First-principles data

orthorhombic Ti3MgN4 (space group Cmmm, orthorhombic) was studied in r2SCAN+DMFT at 600 K with a fixed double counting, where its smaller of the magnetic-ion shares of the valence and conduction band edge states in DMFT, taken as 0 when no gap exists or a wide band sets it equals 0.00 % and its electronic heat capacity coefficient by DMFT equals 6.4 mJ/(mol K²).

orthorhombic Cr2C (space group Pbcn, orthorhombic) was studied in PBEsol+DMFT at 600 K with a fixed double counting, where its smaller of the magnetic-ion shares of the valence and conduction band edge states in DMFT, taken as 0 when no gap exists or a wide band sets it equals 0.00 % and its electronic heat capacity coefficient by DMFT equals 12.99 mJ/(mol K²).

Within PBEsol+DMFT at 600 K with a fixed double counting, Ti5Si4 (space group P41212) is found to have a smaller of the magnetic-ion shares of the valence and conduction band edge states in DMFT, taken as 0 when no gap exists or a wide band sets it of 0.00 % and an electronic heat capacity coefficient by DMFT of 17.1 mJ/(mol K²).

In experiments on IrZr2 (I4/mcm), the Sommerfeld coefficient is 17.4 mJ/(mol K²) (by heat capacity, on a polycrystal). Within r2SCAN+DMFT at 600 K with a fixed double counting, tetragonal IrZr2 (space group I4/mcm, tetragonal) is found to have a smaller of the magnetic-ion shares of the valence and conduction band edge states in DMFT, taken as 0 when no gap exists or a wide band sets it of 0.00 % and an electronic heat capacity coefficient by DMFT of 7.47 mJ/(mol K²).

Within r2SCAN+DMFT at 600 K with a fixed double counting, cubic Sn13Fe4La3 (space group Pm-3n, cubic) (double counting: fixed, bands: r2scan, kelvin: 600) is found to have a smaller of the magnetic-ion shares of the valence and conduction band edge states in DMFT, taken as 0 when no gap exists or a wide band sets it of 0.00 % and an electronic heat capacity coefficient by DMFT of 52 mJ/(mol K²).

Within PBEsol+DMFT at 600 K with a fixed double counting, orthorhombic Al2NiTm (space group Cmcm, orthorhombic) (remark: 4f levels left out) is found to have a smaller of the magnetic-ion shares of the valence and conduction band edge states in DMFT, taken as 0 when no gap exists or a wide band sets it of 0.00 % and an electronic heat capacity coefficient by DMFT of 4.12 mJ/(mol K²).

Within r2SCAN+DMFT at 600 K with a fixed double counting, TiNb2C3 (space group C2/m) is found to have a smaller of the magnetic-ion shares of the valence and conduction band edge states in DMFT, taken as 0 when no gap exists or a wide band sets it of 0.00 % and an electronic heat capacity coefficient by DMFT of 4.8 mJ/(mol K²).

Within r2SCAN+DMFT at 600 K with a fixed double counting, hexagonal PdTiGe (space group P-62m, hexagonal) is found to have a smaller of the magnetic-ion shares of the valence and conduction band edge states in DMFT, taken as 0 when no gap exists or a wide band sets it of 0.00 % and an electronic heat capacity coefficient by DMFT of 1.77 mJ/(mol K²).

orthorhombic Co2Ge (space group Pnma, orthorhombic) was studied in PBEsol+DMFT at 600 K with a fixed double counting, where its smaller of the magnetic-ion shares of the valence and conduction band edge states in DMFT, taken as 0 when no gap exists or a wide band sets it equals 0.00 % and its electronic heat capacity coefficient by DMFT equals 20.4 mJ/(mol K²).

TiTa2B2 (space group P4/mbm) was studied in r2SCAN+DMFT at 600 K with a fixed double counting, where its smaller of the magnetic-ion shares of the valence and conduction band edge states in DMFT, taken as 0 when no gap exists or a wide band sets it equals 0.00 % and its electronic heat capacity coefficient by DMFT equals 7.65 mJ/(mol K²).

Within PBEsol+DMFT at 600 K with a fixed double counting, tetragonal Ir2NbTi (space group P4/mmm, tetragonal) is found to have a smaller of the magnetic-ion shares of the valence and conduction band edge states in DMFT, taken as 0 when no gap exists or a wide band sets it of 0.00 % and an electronic heat capacity coefficient by DMFT of 3.68 mJ/(mol K²).

Within PBEsol+DMFT at 600 K with a fixed double counting, orthorhombic MnLiC (space group Pbcm, orthorhombic) (double counting: fixed, bands: pbesol, kelvin: 600) is found to have a smaller of the magnetic-ion shares of the valence and conduction band edge states in DMFT, taken as 0 when no gap exists or a wide band sets it of 0.00 % and an electronic heat capacity coefficient by DMFT of 23.1 mJ/(mol K²).

tetragonal TlNbTi2 (space group P4/mmm, tetragonal) was studied in PBEsol+DMFT at 600 K with a fixed double counting, where its smaller of the magnetic-ion shares of the valence and conduction band edge states in DMFT, taken as 0 when no gap exists or a wide band sets it equals 0.00 % and its electronic heat capacity coefficient by DMFT equals 11.36 mJ/(mol K²).

orthorhombic FeMn3Ta2 (space group Amm2, orthorhombic) was studied in PBEsol+DMFT at 600 K with a fixed double counting, where its smaller of the magnetic-ion shares of the valence and conduction band edge states in DMFT, taken as 0 when no gap exists or a wide band sets it equals 0.00 % and its electronic heat capacity coefficient by DMFT equals 51.0 mJ/(mol K²).

trigonal Ti2NH (space group P3m1, trigonal) was studied in PBEsol+DMFT at 600 K with a fixed double counting, where its smaller of the magnetic-ion shares of the valence and conduction band edge states in DMFT, taken as 0 when no gap exists or a wide band sets it equals 0.00 % and its electronic heat capacity coefficient by DMFT equals 3.00 mJ/(mol K²).

Within PBEsol+DMFT at 600 K with a fixed double counting, Ti2V5Al (space group P4/mmm) is found to have a smaller of the magnetic-ion shares of the valence and conduction band edge states in DMFT, taken as 0 when no gap exists or a wide band sets it of 0.00 % and an electronic heat capacity coefficient by DMFT of 56.8 mJ/(mol K²).

Within PBEsol+DMFT at 600 K with a fixed double counting, trigonal Mn6Cr2Ti3Zr (space group P3m1, trigonal) (double counting: fixed, bands: pbesol, kelvin: 600) is found to have a smaller of the magnetic-ion shares of the valence and conduction band edge states in DMFT, taken as 0 when no gap exists or a wide band sets it of 0.00 % and an electronic heat capacity coefficient by DMFT of 78 mJ/(mol K²).

Within PBEsol+DMFT at 600 K with a fixed double counting, tetragonal Co4CaSrP4 (space group P4/mmm, tetragonal) (double counting: fixed, bands: pbesol, kelvin: 600) is found to have a smaller of the magnetic-ion shares of the valence and conduction band edge states in DMFT, taken as 0 when no gap exists or a wide band sets it of 0.00 % and an electronic heat capacity coefficient by DMFT of 48 mJ/(mol K²).

As measured, AlTi2N (P63/mmc) has a Sommerfeld coefficient of 5.92 mJ/(mol K²) (MAX phase, low-temperature heat capacity). MAX-phase AlTi2N was studied in PBEsol+DMFT at 600 K with a fixed double counting, where its smaller of the magnetic-ion shares of the valence and conduction band edge states in DMFT, taken as 0 when no gap exists or a wide band sets it equals 0.00 % and its electronic heat capacity coefficient by DMFT equals 5.16 mJ/(mol K²).

A15 HgTi3 was studied in r2SCAN+DMFT at 600 K with a fixed double counting, where its smaller of the magnetic-ion shares of the valence and conduction band edge states in DMFT, taken as 0 when no gap exists or a wide band sets it equals 0.00 % and its electronic heat capacity coefficient by DMFT equals 12.48 mJ/(mol K²).

GdCo4Sn6 (space group I-42m) was studied in r2SCAN+DMFT at 600 K with a fixed double counting, where its smaller of the magnetic-ion shares of the valence and conduction band edge states in DMFT, taken as 0 when no gap exists or a wide band sets it equals 0.00 % and its electronic heat capacity coefficient by DMFT equals 22.9 mJ/(mol K²).

NiAl5 (space group I4/mcm) was studied in r2SCAN+DMFT at 600 K with a fixed double counting, where its smaller of the magnetic-ion shares of the valence and conduction band edge states in DMFT, taken as 0 when no gap exists or a wide band sets it equals 0.00 % and its electronic heat capacity coefficient by DMFT equals 2.652 mJ/(mol K²).

orthorhombic V3N2 (space group Pmn21, orthorhombic) (double counting: fixed, bands: r2scan, kelvin: 600) was studied in r2SCAN+DMFT at 600 K with a fixed double counting, where its smaller of the magnetic-ion shares of the valence and conduction band edge states in DMFT, taken as 0 when no gap exists or a wide band sets it equals 0.00 % and its electronic heat capacity coefficient by DMFT equals 10.55 mJ/(mol K²).

Hf2TiC3 (space group P-3m1) was studied in r2SCAN+DMFT at 600 K with a fixed double counting, where its smaller of the magnetic-ion shares of the valence and conduction band edge states in DMFT, taken as 0 when no gap exists or a wide band sets it equals 0.00 % and its electronic heat capacity coefficient by DMFT equals 1.818 mJ/(mol K²).

When Co2B (I4/mcm) is measured, the Sommerfeld coefficient is 13.401 mJ/(mol K²). tetragonal Co2B (space group I4/mcm, tetragonal) (double counting: fixed, bands: pbesol, kelvin: 600) was studied in PBEsol+DMFT at 600 K with a fixed double counting, where its smaller of the magnetic-ion shares of the valence and conduction band edge states in DMFT, taken as 0 when no gap exists or a wide band sets it equals 0.00 % and its electronic heat capacity coefficient by DMFT equals 32.91 mJ/(mol K²).

orthorhombic Co3Y2P4 (space group Cmce, orthorhombic) (double counting: fixed, bands: r2scan, kelvin: 600) was studied in r2SCAN+DMFT at 600 K with a fixed double counting, where its smaller of the magnetic-ion shares of the valence and conduction band edge states in DMFT, taken as 0 when no gap exists or a wide band sets it equals 0.00 % and its electronic heat capacity coefficient by DMFT equals 23.94 mJ/(mol K²).

Within r2SCAN+DMFT at 600 K with a fixed double counting, cubic AlFeMnTi (space group F-43m, cubic) (double counting: fixed, bands: r2scan, kelvin: 600) is found to have a smaller of the magnetic-ion shares of the valence and conduction band edge states in DMFT, taken as 0 when no gap exists or a wide band sets it of 0.00 % and an electronic heat capacity coefficient by DMFT of 47.6 mJ/(mol K²).

FeB3 (space group P21/m) was studied in r2SCAN+DMFT at 600 K with a fixed double counting, where its smaller of the magnetic-ion shares of the valence and conduction band edge states in DMFT, taken as 0 when no gap exists or a wide band sets it equals 0.00 % and its electronic heat capacity coefficient by DMFT equals 9.2 mJ/(mol K²).

Within PBEsol+DMFT at 600 K with a fixed double counting, TiC8 (space group P6/mmm) (double counting: fixed, bands: pbesol, kelvin: 600) is found to have a smaller of the magnetic-ion shares of the valence and conduction band edge states in DMFT, taken as 0 when no gap exists or a wide band sets it of 0.00 % and an electronic heat capacity coefficient by DMFT of 24.3 mJ/(mol K²).

Within r2SCAN+DMFT at 600 K with a fixed double counting, tetragonal Ni2Mg4La (space group P42/mnm, tetragonal) is found to have a smaller of the magnetic-ion shares of the valence and conduction band edge states in DMFT, taken as 0 when no gap exists or a wide band sets it of 0.00 % and an electronic heat capacity coefficient by DMFT of 8.61 mJ/(mol K²).

Within r2SCAN+DMFT at 600 K with a fixed double counting, Ti3WC4 (space group I4/mmm) is found to have a smaller of the magnetic-ion shares of the valence and conduction band edge states in DMFT, taken as 0 when no gap exists or a wide band sets it of 0.00 % and an electronic heat capacity coefficient by DMFT of 5.36 mJ/(mol K²).

tetragonal Ir3Ti2Mg (space group P4/mmm, tetragonal) was studied in r2SCAN+DMFT at 600 K with a fixed double counting, where its smaller of the magnetic-ion shares of the valence and conduction band edge states in DMFT, taken as 0 when no gap exists or a wide band sets it equals 0.00 % and its electronic heat capacity coefficient by DMFT equals 7.08 mJ/(mol K²).